First-principles data

[r2SCAN+D3(BJ)] Na2CdSnSe4 in No. 82: hole eff. mass (directional harmonic avg.) = 0.578 m_e
[r2SCAN meta-GGA] Hf2MnIr in No. 123: mean Bader effective charge QB of Hf = 1.46 e, mean Bader effective charge QB of Mn = -1.09 e, mean Bader effective charge QB of Ir = -1.83 e
[DFT (PBEsol)] Fe13Ge3 in No. 221: magnetization M = 1.54 μB/atom
[r2SCAN+rVV10] InP(110) [F-43m]/ScAlN2(010) [Pmc21] [wurtzite (10-10)] interface: W_sep = 1.32 J/m^2, minimum interfacial distance = 2.21 Å, interfacial dipole shift = 2.27 eV
[r2SCAN+rVV10 and r2SCAN] HgCd3S4 in P-43m (remark: signs depend on the cell's orientation): piezoelectric matrix element e14 (stress-charge form) = 0.43 C/m2
[HSE06+D3(BJ)] SeOCl2 in No. 11, at 1 GPa: strong-absorption edge at α = 10 × 10⁴ cm⁻¹ = 4.427 eV, reflectivity R(λ = 589 nm) = 12.49 %, n at 589 nm = 2.093, extinction coefficient κ (λ = 589 nm) = 0.000, n at 193 nm = 1.497, extinction coefficient κ (λ = 193 nm) = 1.173
[r2SCAN meta-GGA] Hf2Sb in No. 139: colour parameter L* = 77, CIELAB a* = -1, b* (CIELAB color) = -3, chroma (C*ab) = 3
[r2SCAN meta-GGA] B2 ruthenium monosilicide: Re(ε) at 633 nm = 6.5, imaginary permittivity ε″ at 633 nm = 11
[PET-MAD-S 1.6 (machine-learned potential)] K2InI5 in No. 5: E_form = -1.31 eV atom⁻¹
[r2SCAN+rVV10] NiWO4(010) [P2/c]/TeO2(101) [P41212] interface: W_sep = 0.687 J/m^2, minimum interfacial distance = 2.12 Å, interfacial dipole shift = 0.572 eV
[r2SCAN meta-GGA] La10In3As3 in No. 189: D(EF) = 0.75 per eV per atom
[r2SCAN with HSE06 band edges] ordered In0.5Al0.5N in No. 26, nitrogen vacancy defect, site 2a at 0 0.19 0.59 (remark: further charges may be stable): free-to-bound emission linewidth at 300 K (electron capture in charge state +2) = 0.51 eV
[r2SCAN with spin–orbit coupling] BaAlGeF in No. 129 (remark: The undoped crystal's own electrons and holes change the coefficient by 10 μV/K or more up to 10²⁰ per cm³ at 300 K, up to 10²¹ at 600 K and up to 10²¹ at 900 K, and the second set's often at heavier doping and lower temperature too. Those values hang on the overlap, and on giving electrons and holes the same relaxation time. r2SCAN can close a real gap. HSE06 gives these bands no gap): undoped thermopower at 300 K with ∇T along a = 19 μV/K, undoped thermopower at 600 K with ∇T along a = 33 μV/K, undoped thermopower at 900 K with ∇T along a = 34 μV/K
[r2SCAN meta-GGA] ScCrAl5 in No. 123: colour parameter L* = 82, CIELAB a* = 3, b* (CIELAB color) = 7, chroma (C*ab) = 8
[r2SCANh] FeNbO4 (ferric niobate) in No. 113: theoretical VBM–CBM gap = 3.08 eV [experiment: FeNbO4 (alloy, Pbcn): band gap = 2.08 eV (photoelectrochemical spectral response)]
[HSE06 hybrid DFT] ordered Hf0.5Zr0.5O2 in No. 7, vacancy–silicon complex (Vac(O)–Si(Hf)), an ordered alloy: (0/+2) charge transition level above the VBM = 4.13 eV, (0/+2) charge transition level below the CBM = 1.45 eV, (−1/0) charge transition level above the VBM = 4.76 eV, (−1/0) charge transition level below the CBM = 0.82 eV, (−2/−1) charge transition level above the VBM = 4.80 eV, (−2/−1) charge transition level below the CBM = 0.78 eV
[r2SCAN+rVV10 shifted to the HSE06 gap] C14H15NO4 in No. 15: RI at 589 nm (along b) = 1.57, refractive index (589 nm, 38° from c) = 1.85, refractive index n at 42° from [100] (λ = 589 nm) = 1.96
[r2SCAN meta-GGA] Pd5Ge in Cmmm: shear elastic modulus = 33.5 GPa, modulus of elasticity = 94.6 GPa, Poisson ratio (ν) = 0.41, density = 11.3 g/cm³, K = 175 GPa, universal anisotropy index A^U = 5.2
[r2SCAN+rVV10 with HSE06 band edges] ScPO4(110) [I41/amd] on top of Ga2O3(01-12) [R-3c]: VBO (ScPO4 relative to Ga2O3) = -0.527 eV, CBO (ScPO4 relative to Ga2O3) = 1.55 eV
[r2SCAN+rVV10] Cu2ZnSnTeSe3 in No. 8: E_form = -0.39 eV atom⁻¹
[r2SCAN meta-GGA] Cu3GaF8 in No. 5: logarithmic volume derivative of the magnetic moment = 0.04, K = 56.4 GPa
[r2SCAN+rVV10] Sr2NI (strontium nitride iodide) in No. 166: E_form = -1.35 eV atom⁻¹
[DFT (PBEsol)] MgDyAlPb2 in No. 156: E_form = -0.20 eV atom⁻¹
[HSE06 hybrid DFT] SrZrRh2 in No. 123: elastic constant C13 = 53.22 GPa, elastic constant C33 = 170.1 GPa, elastic constant C44 = 29.79 GPa, polycrystalline Poisson's ratio ν (Hill average) = 0.315, polycrystalline longitudinal sound velocity = 4.399 km s⁻¹, speed of sound (shear waves, polycrystal) = 2.285 km s⁻¹